Calculated properties

At the r2SCAN+rVV10 level, the WC(11-20)/Cu2MgSiSe4(010) interface (remark: this method failed a lab check: work of separation) shows a W_sep of 1.83 J m-2.
According to DFT-r2SCAN, V4C3 [R-3m] has an average Bader volume of V of 9.2 Å^3 and an average Bader volume of C of 10.4 Å^3.
At the DFT-r2SCAN level, the (112) face of Zr-Pt-Zn compound ZrPtZn5 [P4/mmm] (top layer 2 Zn, then ZrPtZn) shows a surface formation energy of 1.4 J m-2.
According to r2SCAN+rVV10, C18H24CdN10O6 [P-1] has a calculated direct gap Eg^dir of 3.74 eV.
At the r2SCAN+rVV10 level, amorphous 46Ta2O5–54TiO2 (mol%) (remark: a learned potential made the glass) shows a mass density of 6.44 g cm⁻³.
According to DFT (LDA), Cu2ZnI4 (copper zinc iodide) [I-42m] has a volume per atom of 29 A^3/atom.
According to DFT-r2SCAN, the La-Ru-Zn compound LaRuZn4 [Pmma] has a lanthanum electric field gradient (Vzz) of 17.0 ×10²¹ V/m², an EFG asymmetry parameter η at the La site of 0.17, a La NQCC (absolute value) of 84.8 MHz, a highest NQR transition frequency for La of 18.1 MHz, a ruthenium electric field gradient (Vzz) of 12.5 ×10²¹ V/m² and an EFG asymmetry parameter η at the Ru site of 0.64.
At the r2SCAN+rVV10 level, Sb-121 Mossbauer data on Na2ZrSb2Se6 [C2/m] shows a Sb isomer shift relative to InSb of -7.80 mm/s, a signed quadrupole coupling constant (QCC) of Sb of -1.41 mm/s, an antimony electric field gradient (Vzz) of 3.21 ×10²¹ V/m² and an EFG asymmetry parameter η at the Sb site of 0.40.
At the DFT-HSE06 level, Ca3Mg6Ge2Si3 [P63/m] shows a calculated direct gap Eg^dir of 0.73 eV.
According to DFT-r2SCAN, Cu2Mn3Se4 (copper manganese selenide) [P-43m] has a G-modulus of 18 GPa and a modulus of elasticity of 49 GPa.
At the DFT-r2SCAN level, the Hf-Ta-Zn compound Hf2TaZn [P4/mmm] shows a bulk modulus of 132 GPa.
According to HSE06 + spin-orbit coupling, holes in CsMnO4 [Pnma] (remark: The holes are so heavy that they may hop rather than move in bands, which the calculation assumes) has a peak relaxation-time-normalized power factor at room temperature of 8.4 ×10¹⁰ W/(m K² s) and a peak relaxation-time-normalized power factor at 600 K of 9.5 ×10¹⁰ W/(m K² s).
According to WC, C54 RuAl2 (-3% biaxial strain in the (001) plane) has a calculated E_gap of 0.0 eV. In experiments on unstrained RuAl2 (Fddd), the band gap is 0.3 eV (polycrystal, 95% dense, Arrhenius fit of resistivity above 500 K).
According to DFT-r2SCAN, the Mg-Ag-Sn compound Mg5Ag6Sn [Cmmm] has a Fermi-level DOS projected onto Ag 4d orbitals (per eV per Ag atom) of 0.023, a Fermi-level DOS projected onto Sn 5s orbitals (per eV per Sn atom) of 0.073 and a Fermi-level DOS projected onto Sn 5p orbitals (per eV per Sn atom) of 0.26.
According to r2SCAN + spin-orbit coupling, K2NiAs2 (potassium nickel arsenide) [Cmcm] (remark: The undoped crystal's own electrons and holes change the coefficient by 10 μV/K or more up to 10¹⁸ per cm³ at 300 K, up to 10²⁰ at 600 K and up to 10²⁰ at 900 K, and the second set's often at heavier doping and lower temperature too. Those values, of which some even have their sign reversed, hang on the gap, and on giving electrons and holes the same relaxation time. r2SCAN usually makes a gap too narrow. HSE06 gives these bands a gap of 1.41 eV) has an intrinsic a-axis conductivity per unit relaxation time (σa/τ) at room temperature of 0.037 ×10¹⁸ per Ω m s, an intrinsic a-axis conductivity per unit relaxation time (σa/τ) at T = 600 K of 1.9 ×10¹⁸ per Ω m s, an intrinsic a-axis conductivity per unit relaxation time (σa/τ) at T = 900 K of 7.2 ×10¹⁸ per Ω m s, an undoped electrical conductivity over relaxation time along the b axis at room temperature of 0.00024 ×10¹⁸ per Ω m s, an undoped electrical conductivity over relaxation time along the b axis at 600 K of 0.022 ×10¹⁸ per Ω m s and an undoped electrical conductivity over relaxation time along the b axis at 900 K of 0.14 ×10¹⁸ per Ω m s.
According to DFT-r2SCAN, the (10-11) surface of MoRu3 [P63/mmc] (ending in 2 Ru over MoRu) has an electron work function of 4.4 eV.
At the DFT-HSE06 level, CsCu2NiCl8 (cesium copper nickel chloride) [P-3] shows a max abs(m) in Ni atomic spheres of 1.54 μB, a max abs(m) in Cu atomic spheres of 0.69 μB and a max abs(m) in Cl atomic spheres of 0.20 μB.
At the PET-OMat-S (machine-learned potential) level, the Ca-Cu-In compound Ca2CuIn [P4/mmm] (remark: without LO-TO splitting) shows a highest phonon wavenumber at q = 0 (without LO–TO splitting) of 167 cm-1.
At the vdW-DF3-opt2 level, MgBeGe2P4 [I-4] shows a calculated E_gap of 1.1 eV.
At the DFT-PBEsol level, YCuP2 (yttrium copper phosphide) [I-4m2] shows an electronic DOS in a window of about ±0.2 eV centered on the Fermi energy of 0.275 states/eV per atom, a polycrystalline shear modulus in the Voigt-Reuss-Hill approximation of 68.21 GPa, a Hill-averaged Young's modulus of 169.7 GPa, a stiffness matrix element C11 of 200.4 GPa, a stiffness matrix element C12 of 81.24 GPa and a stiffness matrix element C13 of 65.30 GPa.
According to r2SCAN+U, MgCoGeO4 [Imma] has a VB1–VB2 splitting in the spin channel of the VBM of 0.00 eV.
At the DFT-HSE06 level, Si(001)/TaSi2(10-10) heterointerface with As atoms occupying Si sites (1.12×10¹⁴ per cm²) (remark: an idealized interface; the same calculation in r2SCAN failed its lab check) shows a Schottky barrier height for electrons of 0.58 eV and a p-type SBH of 0.57 eV.
At the DFT-r2SCAN level, wurtzite boron monophosphide shows a formation energy from the elements of -0.5 eV/atom. Experiment gives BP (phase not stated) a formation enthalpy of -27.6 kcal/mol (298 K, crystalline, fluorine bomb calorimetry).
At the DFT-r2SCAN level, Ba2CoRhGa6 [R-3m] (remark: metallic, and in good metals electrons carry most of the heat) shows a Pugh's ratio B/G of 1.99, a longitudinal sound velocity of 4.26 km/s, a transverse wave speed cT of 2.34 km/s, a vm of 2.61 km/s, a Debye temperature TD of 281 K and a κph,min of 0.65 W/(m·K).
According to r2SCAN+U shifted to the HSE06 gap, kukharenkoite-(Ce) (Ba2Ce(CO3)3F) has a n (λ = 589 nm, E at 41° to c) of 1.58, a refractive index for 589 nm light polarised parallel to the b-axis of 1.70 and an index of refraction at 28° to the a-axis for a wavelength of 589 nm of 1.71. Experimentally, Ba2Ce(CO3)3F (zhonghuacerite) has a refractive index of 1.745 (at 589 nm, in the basal plane).
At the a learned potential level, amorphous Si93Sr7 oxide shows a mass density of 2.353 g cm⁻³, a number of atoms per unit volume of 65.760 atoms/nm³ and a mean coordination number (CN) of cations of 4.170.
According to r2SCAN+rVV10, KNdGeS4 [P21] has a volume per atom of 26 A^3/atom.
According to r2SCAN+rVV10 with HSE06 band edges, P3121 AlPO4(10-10) on R-3c Cr2O3(01-12), fit 2 has a VBO (AlPO4 relative to Cr2O3) of -3.35 eV and a CBO (AlPO4 relative to Cr2O3) of -0.0565 eV.
At the r2SCAN with hybrid band edges level, a MoS2 monolayer channel with an amorphous Al0.9Si0.1O1.55 dielectric (remark: a learned potential made the glass; this method failed its lab check) shows a hole injection barrier of 3.182 eV.
According to DFT-r2SCAN, RbZn(HSeO3)2Cl [P2/c] (at 300 K) has a third-order anharmonic force in classically sampled thermal configurations as a percent of the harmonic force of 17.
According to DFT-r2SCAN, Y6MgIn5 [Cmmm] has a ρλ figure of merit along the worst transport axis of 37.7 ×10⁻¹⁶ Ω m².
At the DFT-r2SCAN level, the Y-Sc-Au-Sn compound YScAu2Sn2 [Pm] shows an energy above the convex hull of 10 meV atom⁻¹, a cohesive energy of 4.48 eV/atom, a ρ of 8.90 g cm⁻³ and a SOC-corrected formation energy of -0.926 eV/atom.